Within r2SCAN+rVV10, CdCu2SiTe2S2 (#5) is found to have a V/N of 22.9 Å³/atom.
AsO2 (#53) (at 6 GPa) was studied in vdW-DF-C09, where its V/N equals 12.6 Å³/atom. Experimentally, AsO2 (Pnma) at ambient pressure has a volume of 13.63 Å³/atom (diffraction).
Within r2SCAN+D4, TlCs2Cl5 (#107) is found to have a V/N of 36.4 Å³/atom. In experiments on TlCs2Cl5 (Pnma), the volume is 32.49 Å³/atom (diffraction).
CrIn2F6 (#2) was studied in r2SCAN+U, where its V/N equals 14.0 Å³/atom.
CsZnInP2 (C2/m) was studied in PBEsol, where its V/N equals 27.5 Å³/atom.
Within MS1, Zr3N (#182) is found to have a V/N of 18.3 Å³/atom.
ZnTaTi (#67) was studied in r2SCAN, where its V/N equals 16.5 Å³/atom.
Within r2SCAN, GaBPAs (#25) is found to have a V/N of 16.8 Å³/atom.
Within r2SCAN, PdCu3K2F12 (#5) is found to have a V/N of 15.3 Å³/atom.
Ga3Al2N4Sb (R3m) was studied in r2SCAN, where its V/N equals 14.2 Å³/atom.
Sn2MnMgO6 (#146) was studied in SevenNet-l3i5 (machine-learned potential), where its V/N equals 12.1 Å³/atom.
Within r2SCAN, CoTa2 (#140) is found to have a V/N of 15.3 Å³/atom. Experiment gives it a volume of 15.49 Å³/atom (diffraction).
Within r2SCAN+D3(BJ)-ATM, NH4Br (#44) is found to have a V/N of 13.0 Å³/atom. In experiments on NH4Br (P-43m), the volume is 10.67 Å³/atom (diffraction).
LiCeSnBr6 (P-31c) was studied in r2SCAN+U, where its V/N equals 32.5 Å³/atom.
RuNbGe (#189) was studied in r2SCAN, where its V/N equals 15.4 Å³/atom.
InPtDy (#189) was studied in r2SCAN, where its V/N equals 21.5 Å³/atom. When it is measured, the volume is 21.29 Å³/atom (diffraction).
Ba2UAg2S5 (C2/m) was studied in PBEsol, where its V/N equals 24.3 Å³/atom.
A random alloy of Ba0.108Ca0.892O (#225) was studied in r2SCAN, where its V/N equals 14.6 Å³/atom.
Within PBEsol, Zr2GeSiSe2 (P-4m2) is found to have a V/N of 18.3 Å³/atom.
Within B3PW91, Al2B2AsP3 (#6) is found to have a V/N of 16.3 Å³/atom.
YTiO3 (Cc) was studied in r2SCAN+U, where its V/N equals 12.8 Å³/atom. In the lab, YTiO3 (Pnma) shows a volume of 11.55 Å³/atom (293 K, diffraction).
Bi8Cu3La4 (#111) was studied in r2SCAN, where its V/N equals 28.4 Å³/atom.
Within r2SCAN, Ir2RhCo (#8) is found to have a V/N of 13.4 Å³/atom.
Sn4O7 (#84) was studied in r2SCAN, where its V/N equals 13.4 Å³/atom.
Within r2SCAN, ZnPdRhFe (#216) is found to have a V/N of 13.6 Å³/atom.
Ta2V3W (R-3m) was studied in r2SCAN, where its V/N equals 15.5 Å³/atom.
Within r2SCAN, CsCuGeF6 (C2) is found to have a V/N of 18.5 Å³/atom.
Within r2SCAN, Sn2Zr2SbTe (#129) is found to have a V/N of 24.2 Å³/atom.
V2P (#58) was studied in r2SCAN, where its V/N equals 12.9 Å³/atom.
Within r2SCAN, LaCuMg2Se4 (Cmcm) is found to have a V/N of 22.1 Å³/atom.
pseudocubic Si3P4 (P-43m) (+0.75% biaxial strain in the (110) plane) was studied in PBEsol, where its V/N equals 18.4 Å³/atom.
CdB2O4 (I4/m) was studied in r2SCAN+D3(BJ), where its V/N equals 9.9 Å³/atom.